We ran PBEsol+DMFT on RhPtNiGa in F-43m (+0.75% equibiaxial strain in (110)) and found that its linear specific heat coefficient γ is 30.880 mJ/(mol K²).

When the (110) surface of Hf2NbAg in P4/mmm (film thickness 4.8 Å) is calculated with PBEsol+DMFT, the linear specific heat coefficient γ is 16.516 mJ/(mol K²).

When Nb2PdSe4 in C2/m is calculated with PBEsol+DMFT, the linear specific heat coefficient γ is 11.676 mJ/(mol K²).

When the (100) surface of Bi2CuO4 in I4/mmm (5.9 Å film) is calculated with PBEsol+DMFT, the linear specific heat coefficient γ is 5.068 mJ/(mol K²).

We ran PBEsol+DMFT on 3R-NbS2 in R3m (at 4 GPa) and found that its linear specific heat coefficient γ is 7.095 mJ/(mol K²). In the lab, NbS2 (P63/mmc) shows a Sommerfeld coefficient of 18.39 mJ/(mol K²) (below 10 K, from the heat capacity, on a polycrystal).

We ran PBEsol+DMFT on TiCoCuNi in F-43m (using the TiCoCuAl cell parameters) and found that its linear specific heat coefficient γ is 17.364 mJ/(mol K²).

We ran PBEsol+DMFT on YMn2B2 in I4/mmm and found that its linear specific heat coefficient γ is 32.340 mJ/(mol K²).

When Ni4Cu2Ag in Amm2 is calculated with PBEsol+DMFT, the linear specific heat coefficient γ is 75.81 mJ/(mol K²).

When SrLa2Pd9 in R-3m is calculated with PBEsol+DMFT, the linear specific heat coefficient γ is 10.74 mJ/(mol K²).

When CoNiCu in I4mm is calculated with PBEsol+DMFT, the linear specific heat coefficient γ is 56.40 mJ/(mol K²).

We ran PBEsol+DMFT on Ni5GaAs in P4/mmm and found that its linear specific heat coefficient γ is 3.507 mJ/(mol K²).

We ran PBEsol+DMFT on Ta3Co8Sn in R3m and found that its linear specific heat coefficient γ is 62.82 mJ/(mol K²).

We ran PBEsol+DMFT on Ba2CoAgC in P4/mmm (under 3 GPa) and found that its linear specific heat coefficient γ is 15.275 mJ/(mol K²).

We ran PBEsol+DMFT on ScMo2Al4 in I4/mmm and found that its linear specific heat coefficient γ is 9.121 mJ/(mol K²).

When Co2NiSi2 in P3m1 is calculated with PBEsol+DMFT, the linear specific heat coefficient γ is 39.580 mJ/(mol K²).

When the (101) surface of Ta4CoP in P4/mcc (film thickness 5.7 Å) is calculated with PBEsol+DMFT, the linear specific heat coefficient γ is 12.906 mJ/(mol K²).